Computed values

CuPb3Y5 (space group P6_3/mcm) / DFT (r2SCAN) / permittivity at 633 nm (ε1) 2.6 / permittivity at 633 nm (ε2) 17
Be2Mg3Se5 (space group R3m) / DFT (PBEsol) / hole mass (harmonic mean over directions) 0.554 m_e / shear modulus (Hill average) 19.20 GPa / Young's modulus (Hill average) 51.67 GPa / elastic constant C11 84.81 GPa / elastic constant C12 37.33 GPa
K2TaNbO6 (space group Fm-3m) / DD-r²SCANH / computed smallest direct gap 3.705 eV
AuNb2Ti (space group P4/mmm) / DFT (r2SCAN) / interband ε2 (3 eV) 17 / interband ε2 (5 eV) 7.1
FeIr5Mg2Si2 (space group P4/mbm) / DFT (r2SCAN) / states at the Fermi level 0.25 per eV per atom
Al2O3 (space group Pbcn), at 600 K / DFT (r2SCAN) / lattice thermal conductivity within one 100 nm grain (a) 7.8 W/(m K) / lattice thermal conductivity within one 100 nm grain (b) 9.1 W/(m K) / lattice thermal conductivity within one 100 nm grain (c) 8.1 W/(m K)
CrO3 (chromic anhydride) (space group C2/c) / r²SCAN+rVV10 shifted to the HSE06 gap / refractive index at 589 nm (at 3° from c) 2.19 / refractive index at 589 nm (nearly perpendicular to the bc plane) 2.29 / refractive index at 589 nm (along b) 2.32 [observed: CrO3 (Ama2): refractive index 1.722 (film, at 248 nm)]
hR24-tungsten triboride / DFT (r2SCAN) (remark: metallic, and in good metals electrons carry most of the heat) / electronic thermal conductivity by Wiedemann Franz at 300 K 49 W/(m K) / bulk over shear modulus 1.18 / longitudinal sound speed 8.06 km/s / transverse sound speed 5.08 km/s / mean sound speed 5.60 km/s / Debye temperature 797 K / minimum lattice thermal conductivity 2.3 W/(m K)
F6HfSn (space group P2/c) / r²SCAN+rVV10 / electron mass (at 2° from c) 0.50 m_e / electron mass (at 2° from the normal to the bc plane) 2.8 m_e / electron mass (along b) 17 m_e
Ca2PdZn2 (space group Immm) / DFT (r2SCAN) / bulk modulus 52 GPa
BaCeLiS3 (space group Cmcm) / r²SCAN+rVV10 / electron mass (along a) 0.44 m_e / electron mass (along b) 0.59 m_e / electron mass (along c) 0.90 m_e
CH5ClNO3PZn (space group P2_1/c) / r²SCAN+rVV10 / electron mass within layers 0.76 m_e / electron density of states mass 0.72 m_e / effective density of conduction states at 300 K 1.5e+19 per cm³ / distance to the next conduction band 0.45 eV / hole mass 9.6 m_e / hole mass within layers 6.8 m_e
AlCuS3Sr (space group P2_1/m) / hybrid DFT (HSE06) / computed least direct gap 2.19 eV / computed band gap with spin-orbit coupling 2.19 eV
Mg2O5Zn3 (space group Cm), at the lattice parameters of Cd2Zn3O5 / MACE-MPA-0 (machine-learned potential) / lowest optical phonon at the zone centre (negative if imaginary) 99.40 cm⁻¹
Al3CoY2 (space group P6_3/mmc) / DFT (r2SCAN) / nearest neighbours (Co–Al) 2.67 Å / nearest neighbours (Y–Al) 3.13 Å
LiGa (space group Fd-3m) / DFT (r2SCAN) / shear modulus 44 GPa / Young's modulus 103 GPa
Cl11Hg5Tl (space group C2/m) / r²SCAN+rVV10 / bulk over shear modulus 2.15 / longitudinal sound speed 2.27 km/s / transverse sound speed 1.21 km/s / mean sound speed 1.36 km/s / Debye temperature 135 K / minimum lattice thermal conductivity 0.29 W/(m K)
AlO4Pt (space group I4_1md), Va_{Pt}^{×} center, supercell of 24 atoms / DFT (r2SCAN) / density of states within about 0.4 eV of the Fermi level 0.627 states/eV per atom
Br6C4 (space group C2/m) / HSE06+BSE / binding energy of the lowest direct exciton 1.864 eV / energy of the lowest bright exciton 3.322 eV
AgTaF6 (silver hexafluorotantalate) (space group C2/m) / DFT (r2SCAN) / energy above hull 10 meV/atom / cohesive energy 4.97 eV/atom / density 5.15 g/cm³ / formation energy with spin-orbit coupling -2.952 eV/atom
CsF6MoNa2 (space group P2_1/c) / hybrid DFT (HSE06) / computed band gap 3.86 eV
Ir2Nb (space group I4/mmm) / MACE-MPA-0 (machine-learned potential) / lowest optical phonon at the zone centre (negative if imaginary) 20.95 cm⁻¹
BeGeAs2 (space group I-42d) / DFT (r2SCAN) / electronic permittivity by r2SCAN 11.13
Ge5Si11 (space group P1), neutral Ge vacancy, site 1a at 0.49 0.43 0.69, Ge-rich / DFT (r2SCAN) / unrelaxed formation energy 3.86 eV / change of net moment 0.0 μB
GaRh5Zr2 (space group Pbam) / DFT (r2SCAN) / mean Bader charge (Zr) 1.74 e / mean Bader charge (Rh) -0.76 e / mean Bader charge (Ga) 0.33 e
Cl9Pb2Rb3Sn (space group P-3m1) / r²SCAN+rVV10 / mean Bader charge (Rb) 0.91 e / mean Bader charge (Pb) 1.30 e / mean Bader charge (Sn) 1.37 e / mean Bader charge (Cl) -0.75 e
Ti2N2F (space group I4/mmm) / DFT (r2SCAN) / plasma frequency 4.33 eV / rms Fermi velocity 4.43 ×10⁵ m/s / resistivity times mean free path 12.5 ×10⁻¹⁶ Ω m² / lowest plasma frequency 2.65 eV / highest plasma frequency 4.95 eV / resistivity times mean free path along best axis 10.4 ×10⁻¹⁶ Ω m²
BaF8Sr2 (space group Cm) / hybrid DFT (HSE06) / computed least direct gap 3.11 eV
MgO3V(111) surface (space group Cmcm), O termination above O and MgV / DFT (r2SCAN) / moment within spheres of topmost atoms (V) 0.65 μB
Gd2TiO5 (space group P21/c) / DFT (r2SCAN) / elastic constant (C46) 2.4 GPa
Nd2O9W2 (space group P-1) / MACE-MPA-0+D3(BJ) (machine-learned potential) / volume 13.4 Å³/atom [observed: Nd2O9W2 (P21/c): volume 12.76 Å³/atom (290 K, diffraction)]
BaZnNiGa (space group R3m) / DFT (PBEsol) / lowest optical phonon at the zone centre (negative if imaginary) 55.41 cm⁻¹ / resistivity from phonons at 300 K (in the basal plane) 24.75 μΩ cm / resistivity from phonons at 300 K (along c) 95.14 μΩ cm / electron-phonon coupling constant λ 0.467 / electrons' mean free path at 300 K 5.195 nm